First-principles data

monoclinic AgBaBSe3 (space group C2/m) | r2SCAN+rVV10 | electric field gradient Vzz at B 2.52 ×10²¹ V/m² | EFG asymmetry (B) 0.13 | size of the B NMR quadrupolar coupling CQ 2.47 MHz | highest B NQR frequency 1.24 MHz
orthorhombic Ti2Si3 (space group Fmmm) | GGA-PBEsol | mean atomic volume 14.4 Å³ per atom
Sb2SeS2 (space group Pnma), holes | r2SCAN + spin-orbit coupling (remark: The undoped crystal's own electrons and holes change the coefficient by 10 μV/K or more up to 10¹⁸ per cm³ at 600 K and up to 10¹⁹ at 900 K, and the second set's often at heavier doping and lower temperature too. Those values, of which some even have their sign reversed, hang on the gap, and on giving electrons and holes the same relaxation time. r2SCAN usually makes a gap too narrow. HSE06 gives these bands a gap of 0.73 eV) | Seebeck coefficient S at T = 600 K and doping concentration 1e+18 cm⁻³ 411 μV K⁻¹ | Seebeck coefficient S at T = 600 K and doping concentration 1e+19 cm⁻³ 308 μV K⁻¹ | Seebeck coefficient S at T = 600 K and doping concentration 1e+20 cm⁻³ 154 μV K⁻¹ | Seebeck coefficient S at T = 600 K and doping concentration 1e+21 cm⁻³ 78 μV K⁻¹
orthorhombic GaLiS2 (space group Pmn21) | HSE | calculated band gap 2.62 eV; vs measured: GaLiS2 (orthorhombic Pna21): band gap 4.15 eV (single crystal, optical absorption)
rhombohedral Nb7TaLi8O24 (space group R3), Rh_Ta | the study of a defect (r2SCAN, against HSE06's band edges) | defect formation energy at mid-gap under the most favorable growth conditions 1.45 eV
amorphous aluminum boron silicon calcium oxide (B/(Al+B+Si+Ca) = 0.2, Si/(Al+B+Si+Ca) = 0.11, Ca/(Al+B+Si+Ca) = 0.07) | r2SCAN+rVV10 (remark: a learned potential made the glass) | minimum thermal conductivity at 300 K (Cahill-Pohl model) 1.3 W m-1 K-1 | high-temperature minimum thermal conductivity (Cahill model) 1.6 W m-1 K-1 | longitudinal acoustic (LA) sound velocity vLA 7.15 km/s | transverse sound velocity 3.90 km/s
tetragonal Cd2NiRh (space group P4/mmm) | HSE | θD from elastic constants 312.1 K
rhombohedral InCdAsTe (space group R3m) | r²SCAN | calculated band gap 0.00 eV
hexagonal RhCo3 (space group P63/mmc) | HSE | calculated band gap 0.00 eV
KMnAcCl6 (space group P-31c) | r2SCAN+U+rVV10 | TN 0.38 K | magnetic transition temperature (MFA) 0.52 K | Weiss temperature θW -0.52 K | magnon energy bandwidth 0.054 meV | highest magnon speed 0.052 km/s | slowest spin-wave velocity vsw 0.02 km/s
rhombohedral SnP2S6 (space group R3), conduction electrons | r2SCAN + spin-orbit coupling | maximum S²σ/τ at 300 K 14 ×10¹⁰ W/(m K² s) | maximum S²σ/τ at 600 K 24 ×10¹⁰ W/(m K² s) | maximum S²σ/τ at 900 K 26 ×10¹⁰ W/(m K² s)
orthorhombic Sn3PtBa2 (space group Pmm2) | r²SCAN | 400–700 nm absorption cross section per volume of a sphere in water in the small-particle limit 15 μm²/μm³ | 700–1350 nm absorption cross section per volume of a sphere in water in the small-particle limit 5.0 μm²/μm³
monoclinic Ca6TeSe5 (space group C2/m) | r2SCAN+rVV10 | calculated Eg^dir 2.88 eV | calculated E_gap with SO coupling 2.11 eV
hexagonal Zn3Zr5Mg (space group P63/mcm) | r²SCAN | Zr 4d projected DOS at the Fermi level (states/eV per Zr atom) 0.61 | Zn 3d projected DOS at the Fermi level (states/eV per Zn atom) 0.012
monoclinic V2WTaC4 (space group C2/m) | PBEsol+DMFT | maximum long-time d-shell magnetic moment in the paramagnetic phase 0.133 Bohr magnetons | max. d-shell μ_inst 1.752 Bohr magnetons | mass enhancement m*/m 1.138
triclinic WFeMg2O6 (space group P1) | r2SCAN+U | hole effective mass at 4° from [110] 19 m_e